Computed values

formula	symmetry	system	measured	functional	calculated band gap [eV]
ordered LaSb0.25As0.75	No. 47	-	-	HSE06	0.0
K2Cr3S6	C2/m	-	-	HSE06	0.0
Ge3SeTe2	No. 156	-	-	HSE06	0.7
FeGa2SeS3	No. 1	-	-	r²SCAN	0.6
Ag2CdGeS4	No. 33	-	optical gap 2.32 eV (at an unstated temperature, by diffuse reflectance spectroscopy)	r²SCAN	1.3
SrCu2Ga3	P6/mmm	on the lattice of SrPd2Ga3	-	HSE06	0.0
Y3Au2	No. 65	-	-	HSE06	0.0
Ba2YMnS5	No. 36	-	-	HSE06	0.9
SrCuSi	No. 194	-	-	r²SCAN	0.0
CsAg2ZrCl8	P-1	-	-	r2SCAN+rVV10	0.0
BaAg2O2	I41/amd	-	-	r²SCAN	2.2
Ge2H4O2SSe	No. 7	pressurized to 2 GPa	-	RS-DDH	3.9
CaZnMn(AsO4)2(OH)·H2O	P1	-	-	r2SCAN+U	1.9
LaPd2Au4	No. 139	cell parameters taken from SrPd2Au4	-	GGA-PBEsol	0.0
SnReS4	No. 160	-	-	LDA	0.0
VAu	No. 129	-	-	HISS	0.0
orthorhombic LaScO3	No. 62	+2.4% strain along [010], no Poisson relaxation	unstrained LaScO3 (Pnma): band gap 6.0 eV (onset of optical conductivity)	r2SCAN+D3(BJ)-ATM	4.5
Rb3VS4	No. 217	-	-	r2SCAN+rVV10	1.9
TaVSi	No. 69	NM calculation	-	r²SCAN	0.0
TiW2Ru	No. 71	-	-	HSE06	0.0
C20H14I2N4O2	No. 2	-	-	HSE06	3.2
B2CO	I-42d	-	-	r²SCAN	3.5
Co2PdTe3	No. 11	-	-	HSE06	0.0
Cu2HgSiSeS3	Cm	-	-	HSE06	1.5